First-principles data

Formula; Space group; Case; Theory; Remark; Result; measured
Sr2ZrNbO6; C2/m; -; SOGGA11; -; DOS within ~0.2 eV of EF 0.228 states/eV per atom; -
NbSn2PtTe8; P2/m; -; HSE12s; -; computed bandgap energy 0.0 eV; -
Na2AgGdBr6; C2; -; HSE06 hybrid DFT; -; computed bandgap energy 4.3 eV; -
CaFeBN; P4/nmm; -; r2SCAN meta-GGA; -; "interband imaginary permittivity ε″ at 0.5 eV 69; interband imaginary permittivity ε″ at 0.75 eV 16; interband imaginary permittivity ε″ at 1 eV 7.7; interband imaginary permittivity ε″ at 1.25 eV 7.1; interband imaginary permittivity ε″ at 1.5 eV 5.8; interband imaginary permittivity ε″ at 2 eV 7.6"; -
BaPt2In9; P6/mmm; -; r2SCAN meta-GGA; -; "lightness in the CIE L*a*b* color space 87; a* 1; yellowness (b*) 2; chroma C* 2"; -
Sc2HfCu3; Cmmm; -; r2SCAN meta-GGA; -; "reflectance at 450 nm 33 %; reflectance at 550 nm 40 %; reflectance at 633 nm 47 %; reflectance at 650 nm 48 %"; -
Cs2AcLaSeS3; Pm; -; HSE06 hybrid DFT; -; computed bandgap energy 3.3 eV; -
Rb2PbP2S6; R-3m; -; HSE06 hybrid DFT; -; "computed smallest direct band-gap energy Eg,dir 1.17 eV; bandgap calculated with spin–orbit coupling (SOC) 0.85 eV; computed spin-orbit-corrected direct band-gap energy 0.85 eV"; -
PtCoGe (11-20) surface; P3m1; film thickness 6.1 Å; DFT (PBEsol); -; vacuum work function 4.9 eV; -
KTiCl3; P1; -; r²SCAN+U+rVV10; -; "rigidity modulus 8.6 GPa; E-modulus 22.0 GPa; Poisson's coefficient ν 0.28; mass density 2.48 g cm⁻³; B 16.5 GPa; A^U 0.31"; -
TlTaO3; C2/m; (001) surface; r2SCAN meta-GGA; may be polar; specific surface energy 0.8 J m-2; -
Y3ScAg2; P4/mmm; -; DFT-LDA; -; DOS within ~0.2 eV of EF 1.072 states/eV per atom; -
SrCa3Pb2Sn2O12; P1; -; HSE06 hybrid DFT; -; computed bandgap energy 2.7 eV; -
TaC2H6SeCl5; Cmc21; -; r²SCAN+rVV10; -; "Ta-site Vzz 16.3 ×10²¹ V/m²; (Vxx − Vyy)/Vzz at the Ta site 0.09; unsigned quadrupole coupling constant (QCC) of Ta 1252 MHz; highest nuclear quadrupole resonance frequency of tantalum 268 MHz; C-site Vzz 3.37 ×10²¹ V/m²; (Vxx − Vyy)/Vzz at the C site 0.03"; -
MnRuRh4; P4/mmm; -; r2SCAN meta-GGA; -; ρλ figure of merit along the worst transport axis 29.1 ×10⁻¹⁶ Ω m²; -
CoCu7 (100) surface; Fm-3m; -; r2SCAN meta-GGA; -; specific surface energy 1.8 J m-2; -
YNiAs; P-6m2; -; r2SCAN meta-GGA; -; "lightness in the CIE L*a*b* color space 70; a* 8; yellowness (b*) 21; chroma C* 22"; -
CdMgS (Cd content 12.5%)/Zn0.6875Mg0.3125S0.1875Se0.8125 heterojunction on GaAs(001); -; -; HSE06+SOC; -; "band offset CBM(Zn0.6875Mg0.3125S0.1875Se0.8125) − CBM(Cd0.125Mg0.875S) -0.223 eV; band offset VBM(Cd0.125Mg0.875S) − VBM(Zn0.6875Mg0.3125S0.1875Se0.8125) -1.108 eV; computed bandgap of Cd0.125Mg0.875S 4.050 eV; computed bandgap of Zn0.6875Mg0.3125S0.1875Se0.8125 2.719 eV"; -
CuZr2N; R3m; -; DFT (PBEsol); -; V/N 15 Å^3/atom; -
hambergite (Be2(BO3)(OH)); -; -; r2SCAN meta-GGA; -; "elastic tensor component C11 343 GPa; elastic tensor component C12 37.7 GPa; elastic tensor component C13 24.8 GPa; elastic tensor component C22 105 GPa; elastic tensor component C23 45.2 GPa; elastic tensor component C33 120 GPa"; -
Ba2MnAu3Sb4; P-4m2; -; r²SCAN+rVV10; -; mass density 8.87 g cm⁻³; -
ScGeSe (100) surface; P4/nmm; film thickness 7.3 Å; r2SCAN meta-GGA; -; computed bandgap energy 0.4 eV; -
CrCl2F4; C2/m; -; r²SCAN+rVV10; -; μ_Cr 1.94 μB; -
rock-salt BaPo; -; -; r²SCAN's bands fitted to HSE06's (with spin-orbit coupling); -; bandgap of the input band structure (HSE06 with SOC) 1.30 eV; -
Hg3ZnS3Te; Pm; -; SevenNet-0 (machine-learned potential); -; lowest optical-branch frequency at the BZ center (negative for an imaginary mode) 24.43 cm^-1; -
Mo4CrSi3 (100) surface; I4/mcm; Mo termination above Si; r2SCAN meta-GGA; -; specific surface energy 2.6 J m-2; -
Li2CdZrF8; I-4; -; r2SCAN meta-GGA; -; "first-neighbor distance r(Li–F) 1.88 Å; first-neighbor distance r(Zr–F) 2.08 Å; first-neighbor distance r(Cd–F) 2.27 Å"; -
double perovskite Ca3WO6; -; -; rev-vdW-DF2; -; V/N 13 Å^3/atom; volume = 12.91 Å³/atom (diffraction)
Tl2SnF6; P-3m1; free carriers (electrons); r²SCAN+SOC; -; "max. power factor/τ (T = 300 K) 6.4 ×10¹⁰ W/(m K² s); max. power factor/τ (T = 600 K) 17 ×10¹⁰ W/(m K² s); max. power factor/τ (T = 900 K) 31 ×10¹⁰ W/(m K² s)"; -
Ba2As2S5; Pca21; -; r²SCAN+rVV10; -; "elastic tensor component C44 18.8 GPa; elastic tensor component C55 18.8 GPa; elastic tensor component C66 22.5 GPa"; -
PdCuAl2; P4/mmm; -; r2SCAN meta-GGA; -; "unscreened Drude ħω_p 7.40 eV; lowest plasmon energy 17.31 eV; solar absorptance of an opaque sample 34 %; VLT (10 nm film) 22 %; hyperbolic bandwidth 0.00 eV; mean interband ε″ (800–2500 nm) 11"; -
CdHfPd2; Fm-3m; -; optB86b-vdW; doubtful: it includes the strain energy of another functional's geometry; E_f -0.6 eV atom⁻¹; -